Calculated properties

crystal & symmetry & system & observed & theory & remark & result \\
\hline
ordered Hf$_{0.5}$Zr$_{0.5}$Nb & Cmm2 & - & - & r2SCAN & - & V$_{zz}$(Hf) -5.44 ×10²¹ V/m²; η$_{Q}$(Hf) 0.92; Hf quadrupolar coupling magnitude 443 MHz; highest ν$_{NQR}$(Hf) 86.3 MHz; V$_{zz}$(Zr) -5.38 ×10²¹ V/m²; η$_{Q}$(Zr) 0.06 \\
Hf$_{10}$C$_{9}$ & C2/c & - & - & r2SCAN & - & density of states at the Fermi level 0.20 per eV per atom \\
Hf3Rh6Zn2Ga & Immm & - & - & PBEsol & - & computed band-gap energy 0.00 eV \\
Al4P2AsSb & P-4m2 & - & - & r2SCAN & - & average volume per atom 23.1 Å³/atom \\
AgCuSc2S4 & I-42m & - & - & r2SCAN & - & lowest optical phonon frequency at Γ (imaginary shown as negative) 34.22 cm-1 \\
Sr2Zn4SnGe3 & P-4m2 & - & - & r2SCAN & - & bulk elastic modulus 62 GPa \\
AuIr$_{2}$Ca$_{8}$ & Cm & - & - & r2SCAN & - & density of states at the Fermi level 0.43 per eV per atom \\
UBi$_{2}$Rb$_{3}$Te$_{6}$ & C2/m & - & - & r²SCAN+rVV10 shifted to the HSE06 gap & - & RI (λ = 589 nm, ⊥ ab plane) 2.84; index of refraction at 43° to the a-axis for a wavelength of 589 nm 3.12; principal refractive index at 589 nm (43° from b) 3.14 \\
cobalt disulfide (CoS$_{2}$) & Pa$\bar{3}$ & - & ordered moment = 0.9 μB (pyrite, for Co, 2 K) & B3LYP & - & spin moment per Co atom 1.03 Bohr magnetons \\
Hf$_{5}$Sn$_{3}$/Si (100) & - & - & - & r2SCAN & - & γ$_{int}$ 0.29 J/m2 \\
CaNa$_{2}$Ge & Pmmn & - & - & HSE06 & - & computed band-gap energy 0.14 eV \\
GeSe$_{3}$ & P2$_{1}$/c & - & - & r²SCAN+rVV10 & - & formation energy -0.20 eV/atom \\
CoCu$_{2}$BaSe$_{4}$ & Ama2 & - & - & r2SCAN & - & V$_{zz}$(Ba) 5.83 ×10²¹ V/m²; η$_{Q}$(Ba) 0.54; Ba quadrupolar coupling magnitude 33.3 MHz; highest ν$_{NQR}$(Ba) 17.4 MHz; V$_{zz}$(Cu) 2.43 ×10²¹ V/m²; η$_{Q}$(Cu) 0.07 \\
Al$_{2}$Fe$_{2}$Sb$_{2}$O$_{9}$ & Pbam & temperature: 300, mass of: Sb, mass: 209.0 & - & Boltzmann equation in r²SCAN+U, with Sb's mass set to 209 & without scattering by spins & κ$_{ph}$ along b (300 K, Peierls–Boltzmann equation, r²SCAN+U, mass substitution on one element) 8.69 W/(m·K); lattice thermal conductivity along the c axis at 300 K (BTE, r2SCAN+U, one element's mass altered) 11.22 W/(m·K) \\
calcium indate (CaIn$_{2}$O$_{4}$) & Fd$\bar{3}$m & cell parameters taken from CaY$_{2}$O$_{4}$ & - & r²SCAN+D3(BJ) & without LO-TO splitting & highest-frequency Γ mode without LO–TO splitting 531 cm-1 \\
Al$_{3}$Pt$_{4}$NiY$_{2}$ & P$\bar{4}$m2 & - & - & r2SCAN & - & average partial charge on yttrium by Bader partitioning 1.82 e; average partial charge on nickel by Bader partitioning -0.10 e; average partial charge on platinum by Bader partitioning -2.30 e; average partial charge on aluminum by Bader partitioning 1.89 e \\
RhIn$_{3}$Na$_{3}$O$_{8}$ & R$\bar{3}$m & - & - & r2SCAN & - & average partial charge on sodium by Bader partitioning 0.87 e; average partial charge on indium by Bader partitioning 1.89 e; average partial charge on rhodium by Bader partitioning 1.58 e; average partial charge on oxygen by Bader partitioning -1.23 e \\
Hg$_{3}$Pd$_{4}$Ni & P4/mmm & - & - & r2SCAN & the magnetic order is undecided & maximum local magnetic moment 0.97 Bohr magnetons; energy gain of the FM state over the most stable alternative spin configuration -0.8 meV per magnetic atom \\
HgZnPd$_{4}$Ca$_{4}$ & C2/m & - & - & PBEsol & - & Θ$_{D}$ (elastic) 247.8 K \\
SnKFBr$_{2}$ & P2$_{1}$/m & two-dimensional (2D) nanosheet, 2L & - & r²SCAN+D3(BJ) & - & cleavage energy 0.26 J/m2 \\
Zn$_{11}$RuLa & C2/m & - & - & r2SCAN & - & average partial charge on lanthanum by Bader partitioning 1.44 e; average partial charge on ruthenium by Bader partitioning -0.77 e; average partial charge on zinc by Bader partitioning -0.06 e \\
Al$_{2}$GaB$_{2}$N$_{5}$ & R3m & -0.75% biaxial strain parallel to (0001) & - & r²SCANh & - & computed lowest direct band-gap energy E$_{dir}$ 4.929 eV \\
calcium monosilicide (CaSi) & Pnma & - & - & r2SCAN & - & width of the energy range where the principal components of Re ε differ in sign 0.07 eV; absorptive part ε$_{2}$ of the interband dielectric function averaged from 800 to 2500 nm 9.7 \\
HgBeS2 & Pna21 & interstitial H, in the growth that favours it most & - & r²SCAN with HSE06 band edges & further charges may be stable & defect formation energy at the valence band maximum (q = +1) -0.05 eV; defect formation energy at the valence band maximum (q = -1) 4.34 eV \\
thionyl fluoride (SOF$_{2}$) & P2$_{1}$/c & - & - & r²SCAN+rVV10 & - & E(VB) − E(VB−1) 0.00 eV \\
AcTl$_{4}$LiO$_{8}$ & R3m & - & - & HSE06 & - & computed direct band gap 0.50 eV; computed band gap with SOC 0.35 eV; computed spin-orbit-corrected direct band-gap energy 0.49 eV \\
TlTaO4 & P2/c & - & - & PBEsol & - & bulk elastic modulus 148 GPa \\
Au$_{2}$PtF$_{8}$ & P2$_{1}$/c & - & - & r2SCAN & - & formation energy -1.18 eV/atom \\
NH$_{9}$P$_{2}$O$_{8}$ & P2$_{1}$/c & - & volume = 8.93 Å³/atom (diffraction) & r²SCAN+rVV10 & - & average volume per atom 8.8 Å³/atom \\
C$_{12}$H$_{18}$MoN$_{4}$O$_{4}$ & Cc & - & - & r2SCAN & - & r2SCAN-calculated gap in the absence of spin-orbit effects 3.74 eV \\
GaInBa(20$\bar{1}$) surface & C2/m & Ba-terminated, with Ga beneath & - & r2SCAN & - & shift of the outer Ba atoms toward the vacuum, relative to the slab midplane 0.17 Å \\
C$_{6}$H$_{8}$AgBF$_{4}$N$_{4}$ & P$\bar{1}$ & - & - & r²SCAN+rVV10 & - & distance to the convex hull 230 meV/atom; crystal binding energy relative to isolated atoms 4.71 eV/atom; volumetric mass density 2.26 g/cm3 \\